Simulation summary

crystal; symmetry; system; functional; remark; result; experimental value
Bi2Te3; C2/m; -; HSE06 + SOC; -; "smallest principal electron effective mass 0.084 m_e; me* (heaviest direction) 0.33 m_e; me* (DOS) 0.35 m_e; conduction band effective density of states Nc at 300 K 5.1e+18 cm⁻³; effective mass (holes) 0.21 m_e; smallest eigenvalue of the hole effective mass tensor 0.14 m_e"; "Bi2Te3 (R-3m): hole mass = 0.2 m_e (300 K); Bi2Te3 (tetradymite, R-3m): electron mass = 0.58 m_e (density-of-states)"
Al2MgSe4; I-42m; -; HLE16; -; computed band-gap energy 2.9 eV; -
Mo2V4O13; P1; -; r2SCAN+U and HSE06; signs depend on the cell's orientation; "piezoelectric stress coefficient e31 0.02 C m⁻²; piezoelectric stress coefficient e32 -0.14 C m⁻²; piezoelectric stress coefficient e33 0.61 C m⁻²; piezoelectric stress coefficient e34 -0.25 C m⁻²; piezoelectric stress coefficient e35 0.30 C m⁻²; piezoelectric stress coefficient e36 -0.19 C m⁻²"; -
C14H21NO4; P-1; -; r2SCAN+rVV10; -; "stiffness matrix element C24 4.3 GPa; stiffness matrix element C25 0.4 GPa; stiffness matrix element C26 -0.3 GPa; stiffness matrix element C34 0.7 GPa; stiffness matrix element C35 -1.0 GPa; stiffness matrix element C36 1.6 GPa"; -
Ba6La2Ga4O15; Cc; -; HSE06; -; computed band-gap energy 5.2 eV; -
B19 MoRh; Pmma; Mo and Rh on each other's sites, charge: 0; r2SCAN; -; site-exchange energy for two neighboring atoms 0.90 eV; -
Ba2OBr2; Ibam; -; r2SCAN+rVV10; -; "mh* (∥ a) 1.9 m_e; hole mass parallel to the c-axis 3.5 m_e; mh* along b 26 m_e"; -
BiPtMg; F-43m; -; r2SCAN; -; "volume-normalized absorption cross section of a small nanosphere in water (400–700 nm) 15 μm²/μm³; volume-normalized absorption cross section of a small nanosphere in water (700–1350 nm) 12 μm²/μm³"; -
AgKP2O6; P21/c; -; r2SCAN; -; "convex hull distance ΔE_hull 0.0 meV per atom; cohesive energy Ec 4.84 eV per atom; density ρ 3.43 g/cm3"; -
Zr2ZnCaN4; Cmcm; -; r2SCAN; -; computed band-gap energy 0.9 eV; -
Bi2CaBa3O9; P-3m1; (10-10) face, terminated by half a layer of O, with BaBiO, 2 O and BaCaO beneath, from the bulk band edges; r2SCAN; -; conduction band minimum below the vacuum level 4.7 eV; -
C4H5F2NO2; P21/c; -; HSE06+D3(BJ); -; computed smallest valence-to-conduction band gap at the same k-point 7.269 eV; -
Zn4VZr; P63mc; (11-23) face; r2SCAN; -; surface energy γ 1.8 J m-2; -
In3Au3Y2Ca; Amm2; -; r2SCAN; -; "reflectivity (450 nm) 50 %; reflectivity (550 nm) 57 %; reflectivity (633 nm) 60 %; reflectivity (650 nm) 60 %"; -
AuNb2Hf2; I4/mmm; -; r2SCAN; -; "Hf-site field-gradient asymmetry parameter 0.00; zz component of the Nb electric-field-gradient tensor in its principal axis system 6.44 ×10²¹ V/m²; Nb-site field-gradient asymmetry parameter 0.00"; -
Gd8PbO13; C2/m; -; HSE06; -; computed direct band gap 3.29 eV; -
Zn14AgHf; Amm2; -; r2SCAN; -; "bandwidth of hyperbolic dispersion 0.00 eV; average imaginary part of the interband relative permittivity (800–2500 nm) 73"; -
Zr8C2O; C2/m; -; r2SCAN; -; "interband part of Im ε(ω) at a photon energy of 0.5 eV 70; interband part of Im ε(ω) at a photon energy of 0.75 eV 43; interband part of Im ε(ω) at a photon energy of 1 eV 30; interband part of Im ε(ω) at a photon energy of 1.25 eV 23; interband part of Im ε(ω) at a photon energy of 1.5 eV 23; interband part of Im ε(ω) at a photon energy of 2 eV 18"; -
Fe2Ni6Ir; C2/m; -; r2SCAN + SOC; -; spin magnetization 1.26 T; -
Ga2InN3; Cmc21; -; r2SCAN; -; "electronic contribution to the dielectric constant 6.14; vibrational part of the static dielectric constant 4.97; optical refractive index 2.48; Δn 0.030; normal-incidence reflectance below the band gap 0.180; optical polarizability 11.4 Å³ per formula unit"; Ga2InN3 (alloy, P63mc): electronic permittivity = 5.48 (film, NIR-UV spectroscopic ellipsometry)
CaAl12O19; P63/mmc; -; HSE06; -; computed band-gap energy 6.4 eV; -
amorphous arsenic-selenium (19 at.% As and 81 at.% Se); -; -; r2SCAN+rVV10; "a learned potential made the glass; its conductivities tend to be high"; "κ_min (Cahill-Pohl, 300 K) 0.24 W/(m K); high-temperature minimum thermal conductivity (Cahill model) 0.24 W/(m K); longitudinal sound velocity 2.07 km s⁻¹; transverse speed of sound 1.08 km s⁻¹"; -
C11H10BrF3N2O3S; P-1; -; r2SCAN; -; r²SCAN energy gap without spin-orbit interaction 3.82 eV; -
KCd4SbP2; R-3m; -; r2SCAN+rVV10; -; "convex hull distance ΔE_hull 4 meV per atom; cohesive energy Ec 2.29 eV per atom; density ρ 5.35 g/cm3; formation energy per atom including spin-orbit coupling -0.269 eV per atom"; -
Cd5TeS4; I-4m2; substitutional Li impurity at the Cd site, crystallographic site 4e, x/a = 0, y/b = 0, z/c = 0.41; HSE06; -; "(0/-1) CTL above the VBM 0.09 eV; (0/-1) CTL below the CBM 1.29 eV"; -
Ti6Ge5; Ibam; -; r2SCAN; -; average imaginary part of the interband relative permittivity (800–2500 nm) 32; -
Mo4Nb5; I4/mmm; -; r2SCAN; -; "shear elastic modulus 80.1 GPa; elastic modulus (E) 214 GPa; Poisson's ratio ν 0.34; density ρ 9.31 g/cm3; incompressibility K 217 GPa; elastic anisotropy (universal index) 0.49"; -
GaSc3C; Pm-3m; -; r2SCAN + SOC; The undoped crystal's own electrons and holes change the coefficient by 10 μV/K or more up to 10²⁰ per cm³ at 300 K, up to 10²⁰ at 600 K and up to 10²¹ at 900 K, and the second set's often at heavier doping and lower temperature too. Those values, of which some even have their sign reversed, hang on the overlap, and on giving electrons and holes the same relaxation time. r2SCAN can close a real gap. HSE06 gives these bands no gap; "thermopower S (undoped, T = 300 K) -34 uV/K; thermopower S (undoped, T = 600 K) -22 uV/K; thermopower S (undoped, T = 900 K) -10 uV/K"; -
Zn4KP3; R-3m; antisite Zn on the P sublattice, Wyckoff 3b, (x, y, z) = (0, 0, 0.5); r2SCAN with HSE06 band edges; further charges may be stable; "(0/-1) CTL above the VBM 0.16 eV; (0/-1) CTL below the CBM 1.04 eV"; -
Al2Mg3BaGe2O10Cl2; C2; -; r2SCAN; -; formation energy -2.7 eV per atom; -
TiBr2; P63mc; -; r2SCAN+U+rVV10; -; average titanium spin moment with its induced spin polarisation included 2 μ_B; -
SnLi2Se3; Cc; (11-1) face, terminated by half a layer of Se, with 2 Li beneath, from the bulk band edges; r2SCAN+rVV10; -; conduction band minimum below the vacuum level 4.1 eV; -